Bi1 Rh1 S1 in No. 198, Br_S by r2SCAN with HSE06 band edges (remark: further charges may be stable) => (+/0) donor level above the valence band 0.93 eV, (+/0) donor level below the conduction band 0.01 eV
Fe1 Se3 U1 in No. 63 by r2SCAN => elastic modulus c11 152 GPa, elastic modulus c12 48.9 GPa, elastic modulus c13 60.5 GPa, elastic modulus c22 84.6 GPa, elastic modulus c23 56.3 GPa, elastic modulus c33 147 GPa
Na2 Rb2 Se1 in No. 166 by r2SCAN => E_form -0.65 eV/atom
Ag1 Te2 in No. 205 by r2SCAN+rVV10 => V/N 28.1 Å³/atom
Cu4 P1 in No. 121 by r2SCAN => bare plasma frequency ωpl 4.53 eV, RMS Fermi velocity 7.44 ×10⁵ m/s, electrical resistivity times electron MFP 18.6 ×10⁻¹⁶ Ω m², lowest Drude plasma frequency 3.31 eV, maximum plasma frequency 6.29 eV, ρ × λ (best axis) 10.0 ×10⁻¹⁶ Ω m²
Ca1 Cs4 F12 Ni3 in No. 166 by r2SCAN+U => net magnetic moment μ 0.30 μB/atom
Ge1 Sn3 Y5 in No. 193 by r2SCAN => bare plasma frequency ωpl 1.64 eV, RMS Fermi velocity 2.42 ×10⁵ m/s, electrical resistivity times electron MFP 47.3 ×10⁻¹⁶ Ω m², lowest Drude plasma frequency 1.47 eV, maximum plasma frequency 1.92 eV, ρ × λ (best axis) 34.2 ×10⁻¹⁶ Ω m²
Ca3 Si2 Zn4 in No. 12 by r2SCAN => C_abs/V of a small sphere in water (400–700 nm) 25 μm²/μm³, C_abs/V of a small sphere in water (700–1350 nm) 4.8 μm²/μm³
Cu1 La2 Sn1 in No. 11 by r2SCAN => magnetic polarization J 0.095 T, spin polarization of the density of states at the Fermi level 32 %
Mg1 O6 W1 Zn2 in No. 146 by r2SCAN => shear modulus 77.2 GPa, modulus of elasticity 199 GPa, Poisson's ratio σ 0.29, density 6.78 g/cm^3, bulk modulus −V(∂P/∂V) 156 GPa, A^U 0.10
tetragonal HfO2(101)/HfS2(0001) junction by r2SCAN+rVV10 => work per unit area to separate the interface into two free surfaces 0.440 J m-2, shortest interatomic distance across the interface 3.09 Å, interfacial dipole 0.719 eV
orthorhombic Bi2Se3 by G0W0 with spin-orbit coupling => calculated energy gap 1.09 eV [experimental value: Bi2Se3 (tetradymite type, R-3m): band gap 0.28 eV]
Ba2 O18 Ta4 Ti3 in No. 14 by r2SCAN => calculated direct gap Eg,dir with spin-orbit coupling included 3.48 eV
Ag2 Au1 In1 in No. 99 by HSE06 => softest optical mode frequency at q = 0 (negative if unstable) 68.30 cm-1
Li2SnF6 in P-31m by SG4 => calculated direct band gap 5.220 eV
ordered Zr0.5Ti0.5 in No. 51 by r2SCAN => E_form 0.05 eV/atom
Co2 Sb1 Sc1 in No. 225 by r2SCAN+SOC => mL(Sc) with spins along the a direction -0.004 Bohr magnetons, mL(Co) with spins along the a direction 0.041 Bohr magnetons
Ge3 Ir1 Ni1 in No. 62 by RPBE (remark: −0.42 eV and +0.04 eV on other faces) => ΔE_H (RPBE) -0.34 eV
Cs2Zr7CI18 in R-3 by r2SCAN+rVV10 => energy above the convex hull 0.0 meV/atom, cohesive energy per atom 4.01 eV/atom, density 5.41 g/cm^3, formation enthalpy with spin-orbit coupling -1.234 eV/atom
Ge1 In1 S3 in No. 162 by HSE06+D3 => net magnetic moment μ 0.00 μB/atom
V(100)/AlN(10-10) junction by r2SCAN+rVV10 (remark: this method failed a lab check: work of separation) => work per unit area to separate the interface into two free surfaces 2.79 J m-2
Ge1 Sr2 in No. 225 by r2SCAN => bulk modulus B0 30 GPa
Al2 C3 N6 in No. 167, absolute temperature 600 K by r2SCAN => frequency at which the normalised accumulated lattice thermal conductivity reaches 50% 123 cm-1, frequency at which the normalised accumulated lattice thermal conductivity reaches 90% 344 cm-1
calcite-type ScBO3 by Boltzmann equation in r2SCAN => relative coherence contribution to the lattice thermal conductivity at 300 K (BTE, r2SCAN) 2.29 %, r2SCAN Boltzmann-transport lattice thermal conductivity anisotropy (highest/lowest direction) at 300 K 1.07, lowest directional κL at 300 K (r2SCAN) 17.13 W/(m K), mean ratio of phonon line width to phonon frequency at 300 K (DFT-BTE, r2SCAN) 1.09 %, directionally averaged lattice thermal conductivity κL at 300 K from the r2SCAN phonon BTE 17.94 W/(m K) [experimental value: thermal conductivity 23 W/(m K) (along c, 300 K, absolute steady-state longitudinal heat flow)]
Ag1 F6 Mn1 in No. 148 by PBEsol (remark: without LO-TO splitting) => top zone-centre optical mode 578 cm-1
Al16 Pt7 Zr6 in No. 225 by r2SCAN => E_form -1.00 eV/atom
Fe1 Pd1 Rh2 in No. 123 by r2SCAN => bare plasma frequency ωpl 3.44 eV, RMS Fermi velocity 2.30 ×10⁵ m/s, electrical resistivity times electron MFP 11.2 ×10⁻¹⁶ Ω m², lowest Drude plasma frequency 3.04 eV, maximum plasma frequency 3.62 eV, ρ × λ (best axis) 10.3 ×10⁻¹⁶ Ω m²
Ge1 La2 Mo1 O8 in No. 82, v_Ge[0], 48-atom cell, chemical potentials of the pure elements by PBEsol => energy of formation 11.44 eV
As1 Mg1 P1 Si1(010) in No. 9, d_slab = 16.5 Å by r2SCAN => surface EA 4.25 eV
Sr2In2O5(100)/HgF2(110) junction by r2SCAN+rVV10 => shortest interatomic distance across the interface 2.01 Å
Zn2Ni11O13 in Immm, (011) surface, ending in half a plane of O over Ni, O, Ni, O, Ni, O, Zn, O, Ni, O, Ni, O, Ni, O and Ni and, on the other side, ending in half a plane of O over Zn, O, Ni, O, Ni, O, Ni, O and Ni by r2SCAN+U => average surface energy 1.26 J m-2, ESS − EV (filled surface states) 0.22 eV, surface LUMO depth below the bulk conduction band minimum 0.82 eV, average tensile surface stress (τ11 + τ22)/2 2.9 N/m
C1 O1 S1 in No. 160, ε_biax = +2% in the (10-10) plane by r2SCAN+D3(BJ) (remark: doubtful) => hole effective mass mh* harmonically averaged over directions 3.615 m_0